DFT results

[a calculation of effective masses (r²SCAN on HSE06's structure, without spin-orbit coupling)] zinc tin phosphide (Pmc21): average hole effective mass = 0.62 m0, electron effective mass for density of states calculations = 0.22 m0, electron effective mass in the lightest direction = 0.14 m0, m*_e along the heaviest axis = 0.24 m0, vertical energy gap from the conduction band edge to the next band up = 0.12 eV, hole density-of-states effective mass = 0.80 m0
[r²SCAN+rVV10] rock-salt cesium bromide (Fm-3m): magnetic moment per atom = 0.0 μB per atom
[DFT-r2SCAN] hexagonal molybdenum phosphide, -0.8% uniaxial strain along [0001]: room-temperature resistivity = 11 uOhm cm
[DFT-PBEsol] zinc-blende ZnS (F-43m), +3% biaxial strain in the (001) plane: m_h* (harmonic average over directions) = 0.360 m0, strain energy per atom = 8.438 meV atom⁻¹ [experimental value: unstrained ZnS (zincblende, F-43m): hole mass 0.59 m_e (300 K)]
[r²SCAN+SOC] SnTiSe4 (P2/m), nanosheet, 4 layers (remark: doubtful: it includes the strain energy of another functional's geometry): cleavage energy E_cl = 0.0 J/m^2
[DFT-r2SCAN] MoTa2CN2 (Amm2): K_0 = 321 GPa
[DFT-r2SCAN] CuTiP (Pnma): electron-phonon-coupling-weighted log-average phonon energy = 26.2 meV, r2SCAN-calculated λ × mean-squared phonon energy = 133 meV²
[DFT-PBEsol] InGaP2 (P3m1) (remark: without LO-TO splitting): highest-frequency Γ mode without LO–TO splitting = 352 cm-1 [experimental value: InGaP2 (alloy, F-43m): highest zone-centre phonon 372 cm⁻¹ (infrared transmission)]
[DFT-r2SCAN] hexagonal chromium disilicide: atomic volume = 12 Å³/atom [experimental value: volume 12.02 Å³/atom (diffraction)]
[DFT-HSE06] sodium lanthanum titanate (R3): theoretical minimum direct energy gap = 3.93 eV
[DFT-r2SCAN] magnesium molybdate (F-43m): mass density = 1.97 g/cm^3, decomposition energy (negative if stable) = 69 meV atom⁻¹, cohesive energy E_c = 5.54 eV per atom
[DFT-r2SCAN] TlLiCs2F6 (Fm-3m): ε(0) = 12